Simulation summary

LaV₂Fe₉ (space group R-3m)
functional: r²SCAN + SOC
orbital moment of La for c-axis magnetisation: -0.008 μ_B
orbital moment of V for c-axis magnetisation: -0.053 μ_B
orbital magnetic moment of vanadium with spins along the a axis: -0.053 μ_B

(110)-oriented Fe₄PdNi₅ surface (space group Pmmm), 8.2 Å film
functional: HSE06 hybrid DFT
remark: doubtful: it includes the strain energy of another functional's geometry
specific surface energy: 1.8 J/m2

SmAsO4 (space group I41/a)
functional: HSE06 hybrid DFT
remark: 4f levels left out
calculated min. direct gap: 6.17 eV

Bi3Ga5O12 (space group Ia-3d), Cl on O's site
functional: r²SCAN with HSE06 band edges
(+/-) thermodynamic transition level above the valence band edge: 3.39 eV
(+/-) thermodynamic transition level below the conduction band edge: 1.01 eV

Pr2Te4O11 (space group C2/c)
functional: r2SCAN meta-GGA
ΔE(VB1–VB2): 0.14 eV

Ba₄SeS₃ (space group Cmmm), S vacancy defect, site 4e at 0.25 0.25 0
functional: r²SCAN+rVV10 with HSE06 band edges
remark: further charges may be stable
(2+/+) thermodynamic transition level above the valence band edge: 1.70 eV
(2+/+) thermodynamic transition level below the conduction band edge: 1.29 eV
(+/0) thermodynamic transition level above the valence band edge: 2.97 eV
(+/0) thermodynamic transition level below the conduction band edge: 0.02 eV

Al₃NiRh (space group P3m1)
functional: HSE06 hybrid DFT
mean atomic volume: 14 A^3/atom

Y8Pd2Pt (space group C2/m)
functional: r2SCAN meta-GGA
mean Bader effective charge QB of Y: 1.15 e
mean Bader effective charge QB of Pd: -2.93 e
mean Bader effective charge QB of Pt: -3.35 e

SrNiIrGe2 (space group I-4m2)
functional: r2SCAN meta-GGA
mean Bader effective charge QB of Sr: 1.40 e
mean Bader effective charge QB of Ni: -0.08 e
mean Bader effective charge QB of Ir: -1.01 e
mean Bader effective charge QB of Ge: -0.15 e

La2Mg4CuAu (space group Amm2)
functional: r2SCAN meta-GGA
average atomic basin volume of lanthanum from Bader analysis: 27.7 Å³
average atomic basin volume of magnesium from Bader analysis: 13.5 Å³
average atomic basin volume of copper from Bader analysis: 39.3 Å³
average atomic basin volume of gold from Bader analysis: 44.3 Å³

InNbS₂ (space group P-6m2)
functional: r2SCAN meta-GGA
real part of the dielectric function at 633 nm: 7.6
dielectric loss factor ε″ at 633 nm wavelength: 10

Co4N (space group Pm-3m), -1% uniaxial strain along [111]
functional: rSCAN
DOS near EF (about ±0.2 eV): 0.952 states/eV per atom
spin polarization ratio near the Fermi energy: -79.00 %
max. atomic spin moment ms: 2.075 μ_B
measured: Co4N (Pm-3m): ordered moment 1.75 μB (film, for Co, 17 K, polarised neutron reflectivity at 0.5 T)